* rock-salt ScN (#225), +2.4% equibiaxial strain in (001): PW91 total energy per atom referenced to zero strain 16.18 meV per atom, average in-plane stress (tensile positive) 8.990 GPa
* K4Br3Cl (#221): GGA-PBE harmonic mean of the directional hole effective masses 1.465 m₀, mixing energy relative to KCl and KBr in the Fm-3m structure 6.509 meV per atom
* Na3VO4 (Pnma): r²SCAN ΔH_f -2.36 eV per atom [measured: Na3VO4 (phase not stated): formation enthalpy = -420 kcal/mol, or -2.28 eV/atom (298 K)]
* AlNiSi (#216): r²SCAN, from the optical spectrum Drude plasma frequency 7.35 eV
* SnSrTi2O6 (P4mm): PW91 (remark: doubtful) electron effective mass 0.71 m₀
* Ni3Ti4 (#191): r²SCAN net magnetic moment μ 0.00 μ_B/atom
* Li3P (#225): GGA-PBEsol atomic volume 12.8 Å^3/atom [measured: Li3P (P63/mmc): volume = 14.63 Å³/atom (167 K, diffraction)]
* FeCrCN (#187), superlattice period 3 + 3: GGA-PBE (remark: doubtful) largest atomic spin magnetic moment 2.045 Bohr magnetons
* Fe2Ba2O5 (#51): r²SCAN mass density 5.88 g/cm3, cohesive energy E_c 5.38 eV per atom
* Cr3GeC (#63), ISPIN = 1: r²SCAN mass density 7.26 g/cm3, cohesive energy E_c 4.28 eV per atom, Fermi-level density of states 1.206 per eV per atom
* Zn2Li3NaCl8 (#166): r²SCAN ε_∞ (r2SCAN) 2.90
* TaI2Cl2 (#71): r²SCAN+rVV10 mass density 5.57 g/cm3, cohesive energy E_c 3.89 eV per atom
* Cu3LiCl4 (#5): r²SCAN ΔH_f -0.93 eV per atom
* WHfCN (#156): PET-OMAD-S (machine-learned potential) lowest q = 0 optical phonon frequency ν_opt (minus sign if imaginary) 124.0 cm⁻¹
* Mn2TeSe (R3m): HSE calculated minimum direct band gap 2.42 eV [measured: Mn2TeSe (alloy, P63mc): band gap = 2.7 eV (film, UV-visible optical transmission)]
* Mo2S2SeTe (P3m1), N substituting for Se (site 1 of 2), 1 in 6: LDA energy of substitution 0.78 eV
* Bi2I5Cl (Cm): r²SCAN+rVV10 dimensionless Fröhlich parameter α (electrons) 2.15, Fröhlich polaron binding energy for electrons 38.0 meV, average energy of the polar LO modes 17 meV, static relative permittivity ε_s entering the polaron model 12.1
* rhombohedral SbI3 (R-3), sheet, 1 layer: LDA harmonic mean of the directional hole effective masses 1.348 m₀
* SrZn5P4 (I-4m2): LAK atomic volume 19.8 Å^3/atom
* NaMo2S4 (R-3m): GGA-PBEsol mass density 4.85 g/cm3, Fermi-level density of states 0.57 per eV per atom
* half-Heusler PdMgSb (#216), wavelength: 633, thickness: 10: PBE, from the optical spectrum Drude plasma frequency 5.99 eV
* CuRhRuZr6 (#108): r²SCAN mass density 7.71 g/cm3, cohesive energy E_c 5.90 eV per atom, Fermi-level density of states 1.17 per eV per atom
* InS (#58): GGA-PBE mass density 4.67 g/cm3, energy relative to the most stable decomposition products 21 meV per atom, cohesive energy E_c 3.20 eV per atom [measured: density = 5.18 g/cm³]
* CrSbO4 (I41md): r²SCAN+U maximum altermagnetic spin splitting 0.40 eV, average altermagnetic spin splitting 0.073 eV, E(lowest non-altermagnetic order) − E(lowest altermagnetic order) 3.2 meV per magnetic atom